formula, symmetry, system, experimental value, method, result
V2Co9Pd, "P4/mmm, no. 123", -, -, r2SCAN, nearest-neighbour V–Co distance 2.48 Å; Co–Co nearest-neighbor distance 2.49 Å; nearest-neighbour Co–Pd distance 2.53 Å
Y3Se2SF3, "R32, no. 155", -, -, r2SCAN, E_form -3.24 eV/atom
TiVO4, Pmn21, -, -, r2SCAN+U, spin splitting between the valence band edges 1.54 eV; energy of the other spin channel's band edge above the conduction band minimum 0.41 eV
WZ InP, -, -0.8% [11-20] uniaxial strain, -, MACE-MPA-0 (machine-learned potential), lowest zone-centre optic mode frequency (negative when imaginary) 59.11 cm⁻¹
AcGaF6, "R-3m, no. 166", -, -, r2SCAN, hole eff. mass (ab plane) 2.0 m_e; hole effective mass along [001] 12 m_e
W2Co3Al3, "P4mm, no. 99", -, -, GAM, average volume per atom 13.0 A^3/atom
"CuI(110) (F-43m)/BaTe(100) (Fm-3m), lattice match 2", -, -, -, r2SCAN+rVV10 with HSE06 band edges, hole barrier from the film into the substrate 0.322 eV; electron barrier from the substrate into the film 0.834 eV
Sr2MgIn7, "P-4m2, no. 115", -, -, r2SCAN, principal EFG component Vzz at the Sr site 1.87 ×10²¹ V/m²; Sr-site field-gradient asymmetry parameter 0.81; Sr quadrupolar coupling magnitude 13.8 MHz; position of the highest-frequency peak in the strontium NQR spectrum 2.17 MHz; principal EFG component Vzz at the Mg site -1.16 ×10²¹ V/m²; Mg-site field-gradient asymmetry parameter 0.00
La3MnGaS7, "P63, no. 173", -, volume 22.68 Å³/atom (diffraction), r2SCAN, average volume per atom 23.1 A^3/atom
SmB3O6, C2/c, -, -, r2SCAN, electron Fröhlich parameter αe 5.29; electron polaron stabilization energy 417 meV; Frohlich coupling strength for holes 4.63; binding energy of the hole polaron 356 meV; mean longitudinal optical phonon energy 72 meV
Pd2B, "Pnnm, no. 58", under biaxial strain of -1.2% in the (100) plane, unstrained Pd2B (Pnnm): volume 12.47 Å³/atom (diffraction), PET-MAD-S 1.6 (machine-learned potential), average volume per atom 12.6 A^3/atom
C20H39N5O7, "P1, no. 1", -, -, r2SCAN+rVV10, 2p-projected electron count per C site in the occupied bands 2.8; occupied C 2p band centre relative to the VBM -5.10 eV; 1s-projected electron count per H site in the occupied bands 0.6; occupied H 1s band centre relative to the VBM -5.18 eV; 2p-projected electron count per O site in the occupied bands 4.7; occupied O 2p band centre relative to the VBM -2.95 eV
ordered Li3Mg1.5Zn0.5, "P21/m, no. 11", -, -, r2SCAN, Fermi-level density of states 0.39 per eV per atom
ordered Sn0.125Si0.875, "P3m1, no. 156", -, -, PBEsol, "lowest zone-centre optic mode frequency (negative when imaginary) 56.19 cm⁻¹; κl,avg (300 K) 34.13 W/mK; phonon thermal conductivity perpendicular to the c-axis at 300 K 44.35 W/mK; average lattice thermal conductivity of the isotopically pure crystal at 300 K 36.42 W/mK"
Y2Au3GaAl4, "P-4m2, no. 115", -, -, r2SCAN, ρ(300 K) 18.0 uOhm cm
Ca6AgGa2, "P42/mnm, no. 136", -, -, r2SCAN, optical reflectivity R at 450 nm 66 %; optical reflectivity R at 550 nm 66 %; optical reflectivity R at 633 nm 69 %; optical reflectivity R at 650 nm 69 %